How well do first-principles methods describe rock-salt MgO?

C12
- expt.: 94 GPa
- expt.: 95 GPa (periclase, single crystal)
- calculated, r²SCAN: 96.17 GPa
- calculated, vdW-DF3-opt2: 89.2 GPa
- calculated, rev-vdW-DF2: 88.6 GPa
- calculated, HSE06: 97.6 GPa
- calculated, PBE0: 97.5 GPa
- calculated, LDA: 95.72 GPa
- calculated, SevenNet-l3i5 (machine-learned potential): 81.47 GPa
- calculated, BLYP: 93.3 GPa
- calculated, r2SCANh: 96.7 GPa
- calculated, PBEsol: 90.38 GPa
- calculated, PBEsol+D3(BJ): 88.27 GPa
- calculated, optB88-vdW: 87.85 GPa
- calculated, PBE: 91.09 GPa
- calculated, PET-OMat-S (machine-learned potential): 93.16 GPa

Heat capacity at 300 K
- expt.: 37.8 J/(mol K) (heat capacity, periclase, 300 K)
- expt.: 8.94 cal/(mol K) (heat capacity, periclase, 298 K)
- expt.: 37.2 J/(mol K) (heat capacity, 300 K)
- calculated, r²SCAN: 36.84 J/(K mol MgO)
- calculated, LDA: 37 J/(K mol MgO)
- calculated, PET-OMAD-S (machine-learned potential): 37.92 J/(K mol MgO)
- calculated, PBE: 38.48 J/(K mol MgO)
- calculated, r2SCAN, quasi-harmonic to first order, at constant pressure, with the electrons' part, if any: 37.6 J/(K mol MgO)
- calculated, PBEsol: 37.7 J/(K mol MgO)

Highest zone-center phonon (calculated without LO-TO splitting)
- expt.: 396 cm⁻¹ (rocksalt, single crystal, 300 K, infrared spectroscopic ellipsometry)
- expt.: 401 cm⁻¹ (rocksalt, powder, IR absorption)
- calculated, r²SCAN: 399.2 cm⁻¹
- calculated, PBE: 367.8 cm⁻¹
- calculated, vdW-DF3-opt2: 386 cm⁻¹
- calculated, PBEsol+D3(BJ): 413.5 cm⁻¹
- calculated, LDA: 410.5 cm⁻¹
- calculated, MS2: 399 cm⁻¹
- calculated, HSE06: 393 cm⁻¹
- calculated, r2SCAN+D3: 413 cm⁻¹
- calculated, PBE0: 393 cm⁻¹
- calculated, PBE+D3(BJ): 403.6 cm⁻¹
- calculated, r2SCAN+D3(BJ)-ATM: 408 cm⁻¹
- calculated, revPBE+D3: 409 cm⁻¹
- calculated, RPBE: 346 cm⁻¹
- calculated, PBEsol: 393.1 cm⁻¹

TO phonon
- expt.: 400 cm⁻¹ (NaCl type, infrared reflectivity oscillator fit)
- calculated, PBE0: 393 cm⁻¹
- calculated, PET-OMAD, harmonic, on a structure that the potential relaxed and DFT didn't: 400 cm⁻¹
- calculated, optB88-vdW: 382 cm⁻¹
- calculated, r2SCANh: 405 cm⁻¹
- calculated, r2SCAN+D3: 413 cm⁻¹
- calculated, PET-OMat, harmonic, on a structure that the potential relaxed and DFT didn't: 370 cm⁻¹
- calculated, LDA: 408 cm⁻¹
- calculated, PBE: 365 cm⁻¹
- calculated, r²SCAN: 399 cm⁻¹
- calculated, HSE06: 393 cm⁻¹
- calculated, PBEsol: 387 cm⁻¹
- calculated, vdW-DF-cx: 385 cm⁻¹
- calculated, PET-MAD, harmonic, on a structure that the potential relaxed and DFT didn't: 404 cm⁻¹
- calculated, vdW-DF2: 350 cm⁻¹

C44
- expt.: 155.8 GPa (single crystal, 300 K)
- expt.: 156.13 GPa (single crystal, 298 K)
- calculated, MS2: 154 GPa
- calculated, vdW-DF2: 146 GPa
- calculated, LDA: 152.3 GPa
- calculated, PBEsol: 144.4 GPa
- calculated, PET-OMat-S (machine-learned potential): 139.4 GPa
- calculated, PBE: 143.2 GPa
- calculated, rSCAN: 160.6 GPa
- calculated, PBE0: 156 GPa
- calculated, revPBE+D3: 146 GPa
- calculated, r²SCAN: 158.6 GPa
- calculated, CHGNet 0.3.0 (machine-learned potential): 87.73 GPa
- calculated, HSE06: 156 GPa
- calculated, MACE-MPA-0 (machine-learned potential): 135.9 GPa
- calculated, rev-vdW-DF2: 146 GPa

Lattice thermal conductivity at 300 K
- expt.: 37.7 W/(m K) (thermal conductivity, cubic, 311 K)
- expt.: 38 W/(m K) (thermal conductivity, polycrystal, 311 K, spectroscopically pure)
- expt.: 60 W/(m K) (thermal conductivity, 295 K)
- calculated, PET-OMAD-S (machine-learned potential): 45.84 W/(m K)
- calculated, Boltzmann equation in the hybrid HSE06, by the Boltzmann equation in HSE06: 54.28 W/(m K)
- calculated, Boltzmann equation in the hybrid HSE06: 54.2 W/(m K)
- calculated, Boltzmann equation in r2SCAN+rVV10: 62.66 W/(m K)
- calculated, Slack's formula on r2SCAN's elastic constants: 172.7 W/(m K)
- calculated, Boltzmann equation in r2SCAN: 58.16 W/(m K)
- calculated, PET-OMat-S (machine-learned potential): 43.06 W/(m K)
- calculated, Boltzmann equation in r2SCAN+U+rVV10: 62.6 W/(m K)
- calculated, Slack's formula on r2SCAN+U+rVV10's elastic constants: 178.4 W/(m K)
- calculated, PBEsol: 54.87 W/(m K)
- calculated, Boltzmann equation in PBEsol: 53.64 W/(m K)
- calculated, PET-MAD-S 1.6 (machine-learned potential): 53.37 W/(m K)
- calculated, r²SCAN: 58.81 W/(m K)
- calculated, Boltzmann equation in PET-MAD, on a structure that the potential relaxed and DFT didn't, by the Boltzmann equation in a learned potential: 54.26 W/(m K)